With r2SCAN, we obtain for ZnAuZr [#187] an E_f of -0.50 eV atom⁻¹.

With r2SCAN, we obtain for MoW5Ta [#42] (-4.5% biaxial (001) strain at constant perpendicular cell length) (remark: doubtful) a strain energy of 157.6 meV atom⁻¹.

Calculations on the BiAg2SrF8(12-2) surface [#2] (terminated by BiAg2SrF8 over BiAg2SrF8) with r2SCAN yield a mean tensile surface stress (τ11 + τ22)/2 of 0.5 N/m.

Calculations on MgTe2(110) (Pa-3) with an InS(010) (Pnnm) overlayer with r2SCAN+rVV10 yield an interfacial work of separation of 0.675 J/m², a minimum distance across the interface d_min of 2.43 Å and an interfacial dipole energy of 0.949 eV.

With r2SCAN+rVV10, we obtain for NiTiO3(10-11) (R-3) with a ScAlN2(010) (Pmc2_1) [wurtzite (10-10)] overlayer an interfacial work of separation of 2.32 J/m², a minimum distance across the interface d_min of 1.90 Å and an interfacial dipole energy of -1.82 eV.

Calculations on BiNbSe2 [R-3m] with r2SCAN yield a width of the hyperbolic region of 0.00 eV and a mean imaginary part of the interband dielectric function from 800 to 2500 nm of 43.

With r2SCAN+rVV10, we obtain for F-43m InAs(100) on I-42d CuInTe2(001), fit 2 a closest atomic contact across the interface of 2.36 Å.

Calculations on Hg2AgBSe4 [#82] (+1.6% biaxial (001) strain at constant perpendicular cell length) with MACE-MPA-0 (machine-learned potential) yield a lowest ω_opt(Γ) (< 0 if imaginary) of 25.14 cm⁻¹.

With r2SCAN, we obtain for Al-Hf-La-O glass (cation ratio Al:Hf:La = 77:14:9) (remark: a learned potential made the glass) a DC dielectric constant of 11.563.

Calculations on Ba3Pt4Zn2In2 [P-3m1] with r2SCAN yield an unscreened intraband plasma energy of 3.50 eV, a lowest of the three principal unscreened plasma energies of 2.53 eV, a position of the lowest plasmon resonance of 6.57 eV, a negative of the ratio of the real to the imaginary part of the permittivity at 633 nm of 0.27, a fraction of incident sunlight absorbed by an opaque specimen of 44 % and a visible light transmittance of a 10 nm film of 32 %.

With r2SCAN, we obtain for MnFe3Al8 [P42/mnm] (no spin) a calculated band-gap energy of 0.00 eV.

With vdW-DF-cx, we obtain for demicheleite-(I) (BiSI) [Pnma] a volume of 29.8 Å³/atom. In the lab, it shows a volume of 29.62 Å³/atom (diffraction).

Calculations on VNaRb2Se4 [#70] with r2SCAN+rVV10 yield an effective mass of electrons of 2.60 m₀.

Calculations on a F dopant on a S site (F_S) in Hg3Rb2S4 [#72] with r2SCAN+rVV10 with HSE06 band edges yield a free-to-bound emission linewidth at room temperature (electron capture in charge state 0) of 0.47 eV.

With r2SCAN+rVV10, we obtain for CdSe(110) (F-43m) with a CaMg2N2(0001) (P-3m1) overlayer an interfacial work of separation of 0.64 J/m², a minimum distance across the interface d_min of 2.32 Å and an interfacial dipole energy of -1.86 eV.

Calculations on RuCoFeV [#47] with r2SCAN yield a Vzz(V) of -0.96 ×10²¹ V/m², an asymmetry parameter η of the V EFG tensor of 0.98, an absolute value of eQV_zz/h at the vanadium nucleus of 1.21 MHz, a highest pure quadrupole resonance frequency of vanadium of 0.232 MHz, a Vzz(Fe) of -1.15 ×10²¹ V/m² and an asymmetry parameter η of the Fe EFG tensor of 0.21.

With r2SCAN, we obtain for CoLuGe [#62] a C11 of 199 GPa, a C12 of 42.1 GPa, a C13 of 62.5 GPa, a C22 of 221 GPa, a C23 of 85.3 GPa and a C33 of 172 GPa.

With PBEsol, we obtain for Co3Ta [#166] a modulus of rigidity (G) of 142 GPa and a modulus of elasticity of 363 GPa.

With r2SCAN+rVV10, we obtain for C [#194] a R(450 nm) of 23 %, a R(550 nm) of 23 %, a R(633 nm) of 24 % and a R(650 nm) of 24 %.

With vdW-DF2, we obtain for SnIr3V2 [#123] a DOS near EF (about ±0.2 eV) of 1.237 states/eV per atom.

Calculations on Ti-doped HfO2 glass (15 cation % Ti) with r2SCAN+rVV10 (remark: a learned potential made the glass) yield a cv (harmonic, 500 K) of 0.349 J/g·K and a cv (harmonic, 600 K) of 0.361 J/g·K.

Calculations on Ga3RhYGe [#107] with phonons alone in r2SCAN, at 300 K yield a r2SCAN electron mean free path at room temperature, including any spin-orbit correction of 6.7 nm and a ρph(300 K) of 33.12 μΩ·cm.

With r2SCAN linear response, Monte Carlo, we obtain for PdCo2V [#166] (transition: Curie) a Curie temperature from linear-response exchange parameters of 921 K.

Calculations on BaRh2Ga [R-3m] with r2SCAN yield an occupation n_5p per Ba atom of 6.0, an occupied Ba 5p band center relative to the Fermi level of -13.81 eV, an occupation n_4d per Rh atom of 8.5, an occupied Rh 4d band center relative to the Fermi level of -2.44 eV, an occupation n_4s per Ga atom of 1.3 and an occupied Ga 4s band center relative to the Fermi level of -6.85 eV.

With r2SCAN, we obtain for the (100) surface of Ta4WMn [P4/mmm] (ending in Ta2Mn over Ta2W) a vacuum work function of 3.91 eV.

Calculations on the VCsO3(010) surface [#57] (film thickness 18.2 Å) with HSEsol yield a surface ionization potential (IP) of 7.05 eV.

Calculations on C17H10N2O4 [#2] with r2SCAN+rVV10 yield a volume of 10.0 Å³/atom.

With r2SCAN, we obtain for RuFeSi2 [#225] a D_calc of 7.77 g cm⁻³, an atomization energy per atom of 5.47 eV atom⁻¹ and a DOS at EF of 0.083 per eV per atom.

Calculations on Au4Rb7Br [#8] with r2SCAN yield a density of states at the Fermi energy of 0.57 per eV per atom.

Calculations on PdTl2F6 [#164] with r2SCAN yield a bulk modulus B of 33 GPa.

Calculations on GaZn3Sr3 [#12] with r2SCAN yield a C46 of 0.3 GPa.

With r2SCAN, we obtain for AlAsO4 [Cmmm] a √⟨u_a²⟩ of O at 298 K of 0.060 Å, an rms displacement u_rms of O along [010] at T = 298 K of 0.065 Å and an rms vibrational amplitude of oxygen in the c direction at 298 K of 0.054 Å.